First-principles data

PbMn2SnO8 (Cmmm), at 600 K
functional: r²SCAN+U
lattice thermal conductivity κ_L of an individual 100 nm crystallite along the a axis: 6.3 W m-1 K-1
intragranular κ_lat along the b axis (grain size 100 nm): 4.1 W m-1 K-1
c-axis κ_ph within one 100 nm crystallite: 8.8 W m-1 K-1

orthorhombic CdZnCo2F8 (#65)
functional: r²SCAN+U
first moment of the normalized cadmium partial phonon density of states: 141 cm-1
first moment of the normalized zinc partial phonon density of states: 186 cm-1
first moment of the normalized cobalt partial phonon density of states: 216 cm-1
first moment of the normalized fluorine partial phonon density of states: 281 cm-1

AuScSnTe3 (Cmcm)
functional: r²SCAN+rVV10
V_zz(Sc): 1.96 ×10²¹ V/m²
η of the EFG at Sc: 0.96
absolute value of eQV_zz/h at the scandium nucleus: 10.4 MHz
highest Sc NQR frequency: 2.02 MHz
V_zz(Sn): -2.63 ×10²¹ V/m²
η of the EFG at Sn: 0.54

tetragonal In3GaAs4 (#139), under biaxial strain of +0.8% in the (001) plane
functional: PBEsol
D(E) averaged from about 0.2 eV below to about 0.2 eV above E_F: 0.552 states/eV per atom
elastic strain energy: 1.462 meV per atom
direction-averaged in-plane stress σ_ip (positive for tension): 1.351 GPa

monoclinic LiTcF5 (#15)
functional: r²SCAN shifted to the HSE06 gap
static index of refraction (electronic only): 1.56
ε_∞: 2.43
index of refraction at 589 nm: 1.58
long-wavelength birefringence: 0.021
birefringence Δn at 589 nm: 0.014
Abbe value: 37

orthorhombic SrLaAgSe3 (#62), temperature: 300 K
functional: r²SCAN+rVV10
frequency below which phonons contribute 50% of κ_L: 32 cm-1
frequency below which phonons contribute 90% of κ_L: 96 cm-1

monoclinic La3Zn2Ga4 (#12)
functional: r2SCAN
La 5d orbital occupancy per atom: 2.1
barycentre of the filled part of the La 5d band referenced to the Fermi energy: -1.76 eV
La 4f orbital occupancy per atom: 0.1
barycentre of the filled part of the La 4f band referenced to the Fermi energy: -1.23 eV
Zn 3d orbital occupancy per atom: 9.9
barycentre of the filled part of the Zn 3d band referenced to the Fermi energy: -7.23 eV

monoclinic MgNiNpO6 (#15)
functional: r²SCAN+U shifted to the HSE06 gap
n at 589 nm along the indicatrix axis 13° from the crystallographic c axis: 2.37
refractive index at 589 nm for light polarized at 15° to a: 2.73
refractive index along the b axis at 589 nm: 2.90

Hf3Pd12Au (P4/mmm)
functional: r2SCAN
mean imaginary part of the interband dielectric function from 800 to 2500 nm: 19

orthorhombic SrNi2In5 (#71)
functional: r2SCAN
C44: 34.7 GPa
C55: 36.4 GPa
C66: 43.7 GPa

monoclinic BaSO3 (#11)
functional: PBEsol
lowest q = 0 optical phonon frequency ν_opt (minus sign if imaginary): 76.88 cm-1
lattice thermal conductivity at 300 K, averaged over x, y and z: 2.252 W m-1 K-1
Tr(κ_L)/3 at 300 K with zero isotopic mass variance: 2.271 W m-1 K-1

monoclinic Ba2CaP2 (#14), temperature: 600 K
functional: r²SCAN+rVV10
lattice component of thermal conductivity (κ_l): 0.62 W m-1 K-1
phonon thermal conductivity of the isotopically pure crystal: 0.62 W m-1 K-1
lattice thermal conductivity κ_L for 100 nm grains: 0.56 W m-1 K-1
lattice heat diffusivity: 0.50 mm²/s
isochoric heat capacity per unit volume: 1.24 MJ/(m³ K)
mode-heat-capacity-weighted average anharmonic linewidth as a percentage of frequency: 5.8

rhombohedral Al6Si5 (#167), uniaxial strain ε = +2% along [0001]
functional: PBEsol
volume: 19.2 Å3/atom

theta-Al2Cu (I4/mcm), +2.4% biaxial strain in the (100) plane
functional: r2SCAN
volume: 14.8 Å3/atom
expt.: unstrained Al2Cu (I4/mcm): volume 14.96 Å³/atom (diffraction)

monoclinic Ag2NbF8 (#12)
functional: r2SCAN
mean-field ordering temperature: 219 K
Θ_CW: 218 K

tetragonal MgTl2CdF6 (#123), at 6 GPa
functional: GLLB-SC
remark: doubtful
reciprocal of the direction-averaged inverse hole effective mass: 2.152 m₀

orthorhombic Cs2BeHfS4 (#70)
functional: r²SCAN+rVV10
V_zz(S): 5.03 ×10²¹ V/m²
η of the EFG at S: 0.40
absolute value of eQV_zz/h at the sulfur nucleus: 8.45 MHz
highest S NQR frequency: 4.33 MHz

RbRuO3 (R-3m)
functional: LAK
calculated band-gap energy: 0.00 eV

cubic CoInCr4Se8 (#216), temperature: 300 K
functional: r2SCAN
median mean free path of heat-carrying phonons: 32 nm
median v_g (heat carriers): 2.2 km s⁻¹
median lifetime of the phonons responsible for heat conduction: 11 ps

Cu4AuZn (P6/mmm)
functional: r2SCAN
calculated band-gap energy: 0.00 eV

orthorhombic AgGaTeS (#24)
functional: r2SCAN
refractive index n_a (E ∥ a): 2.794
refractive index for light polarized along the b axis: 2.858
refractive index for polarisation parallel to the c-axis: 2.816

monoclinic CoV2S6 (#12), temperature: 600 K
functional: r²SCAN+rVV10
remark: metallic, and in good metals electrons carry most of the heat; the lattice part leaves out scattering by electrons, so may be too high
lattice thermal conductivity κ_L of an individual 100 nm crystallite along the a axis: 1.0 W m-1 K-1
intragranular κ_lat along the b axis (grain size 100 nm): 10 W m-1 K-1
c-axis κ_ph within one 100 nm crystallite: 4.6 W m-1 K-1

Dion–Jacobson layered perovskite CsLaNb2O7
functional: r2SCAN
energy separation between the two highest valence bands: 0.00 eV

orthorhombic Ca3Al2Ge3 (#63)
functional: r2SCAN
Al 3p orbital occupancy per atom: 2.2
barycentre of the filled part of the Al 3p band referenced to the Fermi energy: -4.28 eV
Ge 4s orbital occupancy per atom: 1.5
barycentre of the filled part of the Ge 4s band referenced to the Fermi energy: -8.43 eV
Ge 4p orbital occupancy per atom: 3.6
barycentre of the filled part of the Ge 4p band referenced to the Fermi energy: -2.55 eV